First-principles data

* LaCrC (#129): r2SCAN+rVV10 zz component of the La electric-field-gradient tensor in its principal axis system -19.1 ×10²¹ V/m², EFG asymmetry (La) 0.00, magnitude of e²qQ/h at the La site 95.3 MHz, highest La NQR frequency 20.4 MHz, zz component of the Cr electric-field-gradient tensor in its principal axis system 1.91 ×10²¹ V/m², EFG asymmetry (Cr) 0.00
* NaEuP4O12 (#14): r²SCAN net spin moment 0.33 Bohr magnetons per atom
* NiMn4O8 (#12): r2SCAN+U E above hull 61 meV per atom, theoretical density 4.63 g/cm³
* SbRuO3 (#161): SOGGA11 Debye temperature from elastic wave velocities 417.1 K
* Ag2MnInSe4 (#82), absolute temperature 300 K: r2SCAN+rVV10 (remark: metallic, and in good metals electrons carry most of the heat; the lattice part leaves out scattering by electrons, so may be too high) lattice thermal conductivity along the a axis 0.90 W/(m K), κ_lat (b axis) 0.90 W/(m K), c-axis lattice thermal conductivity 0.91 W/(m K)
* Na2GeS3 (#14), conduction electrons: r2SCAN with spin–orbit coupling Seebeck coefficient at 300 K and a carrier concentration of 1e+18 cm⁻³ -450 uV/K, Seebeck coefficient at 300 K and a carrier concentration of 1e+19 cm⁻³ -268 uV/K, Seebeck coefficient at 300 K and a carrier concentration of 1e+20 cm⁻³ -161 uV/K, Seebeck coefficient at 300 K and a carrier concentration of 1e+21 cm⁻³ -70 uV/K
* Ta3Mo(001) (#51), slab thickness = 9.2 Å: r²SCAN workfunction 4.90 eV
* Ce3Pd6Sb5 (#59): r²SCAN max. atomic moment 0.99 μ_B, net magnetization 0.00 T, abs(P(E_F)) 0.00 %, energetic preference for ferromagnetism over the lowest-lying alternative ordering -38 meV per magnetic atom
* Mg6RuIn2 (#189): r²SCAN theoretical density 4.216 g/cm³, average nearest-neighbor distance ⟨d_NN⟩ 2.815 Å, cell length a 8.121 Å, unit-cell edge length c 3.286 Å, mean distance between the ruthenium site and the 11 closest atoms 2.829 Å
* ordered Ti2InSn2.5Ge0.5 (#8): vdW-DF-C09 (remark: doubtful: it includes the strain energy of another functional's geometry) formation enthalpy -0.21 eV per atom
* In2O3(0001) (corundum structure) with a W(110) overlayer: r2SCAN+rVV10 with HSE06 band edges n-type Schottky barrier height -1.15 eV
* Hf2ZnAl2 (#12): r²SCAN formation enthalpy -0.38 eV per atom
* palladium(IV) oxide (#186): r2SCAN+rVV10 shifted to the HSE06 gap photon energy at which the direct absorption coefficient reaches 1 μm⁻¹ 2.95 eV, calculated optical absorption onset relative to E_g 0.36 eV, photon energy at which the direct absorption coefficient reaches 10 μm⁻¹ 3.24 eV, 589 nm absorption coefficient due to k-conserving transitions 0.00 per μm, limiting efficiency of a 0.5-micrometre-thick solar cell based on the direct absorption spectrum 4.4 %
* AlB2-type tantalum diboride: AM05 atomic volume 9.0 Å^3/atom; vs observed: volume 8.81 Å³/atom (diffraction)
* KNOF2(210) (#62), F-terminated, with N beneath, from the bulk band edges: r²SCAN CBM depth below vacuum 3.69 eV
* CaAuCdGe2 (#119): TM density of electronic states g(E) within roughly 0.2 eV on either side of the Fermi level 0.208 states/eV per atom
* aluminium antimonide (#136), -1% axial strain in the [110] direction: r²SCAN cell length a 7.506 Å, unit-cell edge length c 4.394 Å, theoretical density 3.991 g/cm³, average nearest-neighbor distance ⟨d_NN⟩ 2.661 Å, min. Al–1NN distance 2.659 Å, maximum distance from Al to its first-shell neighbors 2.694 Å; vs observed: unstrained AlSb (zincblende, F-43m): density 4.22 g/cm³
* ScHfSi2(110) (#11): r²SCAN workfunction 3.71 eV
* YAlN2 (#33): HSE net spin moment 0.00 Bohr magnetons per atom
* CsMg2Be2As3 (#47): GGA-PBEsol hole eff. mass (directional harmonic avg.) 0.375 m_0
* La2Cu15Ag2 (#166): r²SCAN worst-axis ρ_0λ 19.1 ×10⁻¹⁶ Ω m²
* Pd6AuSb2(010) (#12), slab thickness = 6.2 Å: GGA-PBEsol surface energy per unit area 1.29 J m⁻²
* EuRh2As2 (#139): r²SCAN avg. Bader vol. (Eu) 20.1 Å^3, avg. Bader vol. (Rh) 17.6 Å^3, avg. Bader vol. (As) 20.2 Å^3
* ordered Cd0.25Hg0.75S (#221): r²SCAN calculated energy band gap 0.00 eV
* MgAl2S4 (Fd-3m), at 300 K: r²SCAN upper cut-off frequency enclosing 50% of the integrated spectral thermal conductivity κ(ω) 75 cm⁻¹, upper cut-off frequency enclosing 90% of the integrated spectral thermal conductivity κ(ω) 235 cm⁻¹
* fergusonite gadolinium orthoniobate, absolute temperature 600 K: r²SCAN lattice thermal conductivity along the a axis 2.7 W/(m K), κ_lat (b axis) 2.2 W/(m K), c-axis lattice thermal conductivity 2.7 W/(m K)
* CaCo2Si2 (I4/mmm): PBEsol+DMFT at 600 K with a fixed double counting, paramagnetic charge gap of the paramagnetic DMFT solution 0.0 eV, DMFT mass enhancement 1.20, electronic specific heat coefficient γ per formula unit from dynamical mean-field theory 5.4 mJ/(mol K²), equal-time local moment from DMFT 1.349 μ_B, long-time local moment from DMFT 0.09 μ_B
* Ba2MnTaO6 (#139), absolute temperature 300 K: r2SCAN+U cubic anharmonic force as a percentage of the harmonic force at classical thermal displacements 15, four-phonon percentage of the total scattering rate of heat-carrying phonons 7, wave-like tunneling share of κ_L in percent 5
* Sn2O(SO4) (P-421c), interstitial O, in the growth that favours it most: r2SCAN with HSE06 band edges midgap formation energy 1.13 eV
* Hf2Cr4Si5 (#72): r²SCAN formation enthalpy -0.47 eV per atom
* ErSCl (#59), absolute temperature 300 K: r2SCAN+rVV10 phonon thermal conductivity 5.6 W/(m K), lattice thermal conductivity without isotope scattering 5.7 W/(m K), κ_ph with boundary scattering for 100 nm grains 3.6 W/(m K), lattice thermal diffusivity 3.7 mm²/s, ρc_v 1.50 MJ/(m³ K), heat-capacity-weighted phonon–phonon linewidth in per cent of frequency 1.5
* CdIn4P4S (#160): r²SCAN calculated energy band gap 0.90 eV